First ionization energy
- astatine: 9.32 eV
- radon: 10.75 eV